crystal & space group & system & experiment & functional & remark & result \\
\hline
C15 LaPt2 & Fd-3m, cubic & - & - & DFT (r2SCAN) & - & average atomic basin volume of lanthanum from Bader analysis 19.6 Å³; average atomic basin volume of platinum from Bader analysis 20.1 Å³ \\
Sb1 Sc6 Sn2 & P-62m, hexagonal & - & - & DFT (r2SCAN) & - & number of 5s electrons per antimony atom in filled states 1.5; antimony 5s band centre (filled states only, Fermi level at zero) -10.53 eV; number of 5p electrons per antimony atom in filled states 4.0; antimony 5p band centre (filled states only, Fermi level at zero) -3.75 eV \\
Al2 Ca2 Hf2 O9 & Pbcn, orthorhombic & Si atom occupying an Al lattice site & - & r2SCAN with HSE06 band edges & - & PL FWHM (300 K, hole capture, initial charge 0) 0.73 eV \\
argutite (germanium oxide) & - & oxygen divacancy & - & hybrid DFT (HSE06) & v_O–v_O(+4) may not be converged & charge-state transition level (+4/+2) referenced to the VBM 1.38 eV; charge-state transition level (+4/+2) under the CBM 2.36 eV \\
Ce1 I2 O2 Y1 & P4mm, tetragonal & - & - & r2SCAN+rVV10 & - & EFG Vzz (Y) 9.62 ×10²¹ V/m²; EFG asymmetry parameter η at the Y site 0.06; EFG Vzz (O) -1.31 ×10²¹ V/m²; EFG asymmetry parameter η at the O site 0.21; magnitude of the O quadrupole coupling constant 0.812 MHz; highest zero-field quadrupole resonance frequency of the O nuclei 0.242 MHz \\
C7H6CuMo2N4O7 & P-1, triclinic & - & - & r2SCAN+rVV10 & - & minimum nitrogen–hydrogen bond distance d_min 1.07 Å; minimum carbon–hydrogen bond distance d_min 1.08 Å; minimum carbon–nitrogen bond distance d_min 1.33 Å; nearest-neighbour spacing d(N–N) 1.33 Å; minimum oxygen–hydrogen bond distance d_min 1.56 Å; minimum molybdenum–oxygen bond distance d_min 1.71 Å \\
YMnGaO5 & Pbam & at 300 K & - & r2SCAN+U & - & phonon frequency below which 50% of the heat is carried for a grain size of 100 nm 99 cm-1; phonon frequency below which 90% of the heat is carried for a grain size of 100 nm 268 cm-1 \\
Nb1 Zn3 Zr2 & P4/mmm, tetragonal & - & - & r2SCAN+rVV10 & - & V/N 17.4 Å^3/atom \\
C1 Hf1 Sb1 Zr1 & P63mc, hexagonal & - & - & DFT (r2SCAN) & - & antimony 5s band centre (filled states only, Fermi level at zero) -9.94 eV; number of 5p electrons per antimony atom in filled states 3.5; antimony 5p band centre (filled states only, Fermi level at zero) -3.44 eV \\
As2 Sb2 Te9 & C2221, orthorhombic & nonmagnetic calculation & - & DFT (r2SCAN) & - & V/N 34.0 Å^3/atom \\
Br3 Zn1 & C2, monoclinic & - & - & GAM & - & lowest optical-branch frequency at the BZ center (negative for an imaginary mode) 31.35 cm-1; ε∞ (isotropic average) 3.613; n_avg (long-wavelength limit, mean over directions) 1.901 \\
Ba1 Mg2 O7 Zr2 & I4/mmm, tetragonal & - & - & r2SCAN shifted to the HSE06 gap & - & RI (long-wavelength limit) 1.95; optical permittivity ε_opt 3.79; refractive index at 589 nm 1.98; static electronic birefringence 0.024; birefringence at a wavelength of 589 nm 0.030; reciprocal dispersive power 39 \\
O5 Sn2 W1 & Cmcm, orthorhombic & - & - & DFT (PBEsol) & - & density 5.97 g cm⁻³; decomposition energy (negative if stable) 115 meV/atom \\
La2 O1 Se2 & Pnma, orthorhombic & T = 600 K & - & r2SCAN+rVV10 & - & third-order anharmonic force in classically sampled thermal configurations as a percent of the harmonic force 23; percent 4-phonon contribution to τ⁻¹ of heat-carrying phonons 11; coherences' conductivity κC as a percentage of total lattice thermal conductivity 17 \\
Cu4 Mg1 Zr1 & F-43m, cubic & - & - & PET-OMat-S (machine-learned potential) & - & lowest optical-branch frequency at the BZ center (negative for an imaginary mode) 104.2 cm-1 \\
Cl2 F1 Gd1 & C2/c, monoclinic & - & - & DFT (r2SCAN) & - & V/N 21.3 Å^3/atom \\
glassy HfO2 & - & Cd atom occupying a Hf site, average over sites & - & hybrid DFT (HSE06) & this method missed its lab check; a learned potential made the glass & vertical defect level above Ev, charge state -1 to -2 2.93 eV; vertical charge transition level below the CBM, charge -1 to -2 2.68 eV \\
Cu1 Pr1 S1 Se2 Sr1 & Cmcm, orthorhombic & - & - & DFT (r2SCAN) & 4f levels left out & convex hull distance ΔE_hull 4 meV/atom; density 5.37 g cm⁻³ \\
Be5Te3Se2 & I-4m2 & F on Se's site & - & DD-RSH-CAM & - & charge-state transition level (+1/−1) referenced to the VBM 2.19 eV; charge-state transition level (+1/−1) under the CBM 0.76 eV \\
Mn2 Si2 Th1 & I4/mmm, tetragonal & - & - & DFT (r2SCAN) & - & number of 6d electrons per thorium atom in filled states 3.1; thorium 6d band centre (filled states only, Fermi level at zero) -2.82 eV; number of 5f electrons per thorium atom in filled states 0.5; thorium 5f band centre (filled states only, Fermi level at zero) -1.85 eV; number of 3d electrons per manganese atom in filled states 5.7; manganese 3d band centre (filled states only, Fermi level at zero) -2.90 eV \\
SrPt2Cd4 & P42/mnm & - & - & DFT (r2SCAN) & - & width of the photon-energy range with hyperbolic dispersion 0.00 eV; average interband contribution to Im(ε) in the 800–2500 nm range 27 \\
Sr2Cu2O5 & Pbam & -1.2% uniaxial strain along [100] & - & PBEsol+DMFT & - & maximum long-time d-shell magnetic moment in the paramagnetic phase 0.038 μ_B; maximum equal-time d-shell moment 0.862 μ_B; quasiparticle mass enhancement 1.159 \\
cubic dysprosium(III) oxide & - & Ru interstitial & - & hybrid DFT (HSE06) & further charges may be stable & zero-phonon line for hole capture in charge state +1 3.61 eV; relaxation energy for hole capture in charge state +1 1.55 eV; average vibrational quantum for hole capture by a center of charge +1 51 meV; HR factor S, lower limit (h⁺ capture, charge state +1) 30.0; crossing-point barrier for nonradiative multiphonon hole capture by the center in charge state +1 0.69 eV; luminescence peak if a centre of charge +1 captures a hole radiatively 2.06 eV \\
indium monosulfide & Pnnm, orthorhombic & +1% [001] uniaxial strain & unstrained InS (Pnnm): volume = 23.29 Å³/atom (diffraction) & DFT (PBEsol) & doubtful: it relaxed to a cell whose proportions differ from the given one's by over 8% & V/N 22.9 Å^3/atom \\
B5 Ba1 K1 O9 & P21/c, monoclinic & T = 600 K & - & DFT (r2SCAN) & - & ω at 50% κph accumulation 64 cm-1; ω at 90% κph accumulation 652 cm-1 \\
K3 Np2 S6 Zr1 & C2/m, monoclinic & - & - & r2SCAN+rVV10 & - & Fermi-level density of states 0.30 per eV per atom \\
Ag5 F8 In1 & I-4, tetragonal & - & - & DFT (r2SCAN) & - & convex hull distance ΔE_hull 14 meV/atom; E_coh 3.33 eV/atom; density 7.25 g cm⁻³ \\
filled skutterudite YbCo4P12 & - & - & - & DFT (r2SCAN) & - & E_f -0.56 eV/atom \\
glassy InGaZnO4 & - & Al atom occupying an In site, average over sites & - & hybrid DFT (HSE06) & this method missed its lab check; a learned potential made the glass; only 2 of 6 sites gave a value & vertical defect level above Ev, charge state +1 to 0 1.64 eV; vertical charge transition level below the CBM, charge +1 to 0 1.06 eV \\
Cr1 Cs2 Cu3 F12 & R-3m, rhombohedral & - & - & hybrid DFT (HSE06) & - & largest sphere-integrated Cr moment magnitude 2.37 μ_B; largest sphere-integrated Cu moment magnitude 1.07 μ_B; largest sphere-integrated F moment magnitude 0.13 μ_B \\
O7 S3 Si2 Y4 & I41/amd, tetragonal & Si vacancy defect & - & r2SCAN with HSE06 band edges & further charges may be stable & charge-state transition level (0/−2) referenced to the VBM 0.77 eV; charge-state transition level (0/−2) under the CBM 2.76 eV; charge-state transition level (−2/−4) referenced to the VBM 1.62 eV; charge-state transition level (−2/−4) under the CBM 1.91 eV \\
Mn2C & Pnnm & +1.6% uniaxial strain along [010] & - & SCAN & - & calculated band gap 0.00 eV \\